FeO2Tl (P6_3mc, no. 186) by r2SCAN meta-GGA => volume 18.8 Å³ per atom
NiY2GeO6 (R-3) by r2SCAN meta-GGA => volume 10.9 Å³ per atom
AlAs3GaIn2Sb (P1, no. 1) by DFT (PBEsol) => volume 26.7 Å³ per atom
BeMnSi (Cmcm, no. 63), spin polarisation off by r2SCAN meta-GGA => volume 9.9 Å³ per atom
Pu2S4U (Pbam, no. 55) by r2SCAN meta-GGA => volume 24.6 Å³ per atom
Pb2Y (Cmcm, no. 63) by r2SCAN meta-GGA => volume 28.5 Å³ per atom [experiment: volume 27.77 Å³/atom (diffraction)]
AgGa(S1−xSex)2 (x = 0.75) (I-42d, no. 122), configurationally random alloy by r2SCAN meta-GGA => volume 24.0 Å³ per atom
Cu4MnSn (F-43m, no. 216) by r2SCAN meta-GGA => volume 13.8 Å³ per atom
Cu3PtRuTa (Cm, no. 8), ordered, space group Cm, 33% unlike pairs by PET-MAD-S 1.6 (machine-learned potential) => volume 13.5 Å³ per atom
Ca3La3Pd4 (Amm2, no. 38) by r2SCAN meta-GGA => volume 26.8 Å³ per atom
Bi2CoO6 (P-31m, no. 162), uniaxially strained by +1.6% along [0001] by DFT (PBEsol) => volume 12.4 Å³ per atom
CoIn2Pt2Sc5 (P4/mbm, no. 127) by r2SCAN meta-GGA => volume 20.2 Å³ per atom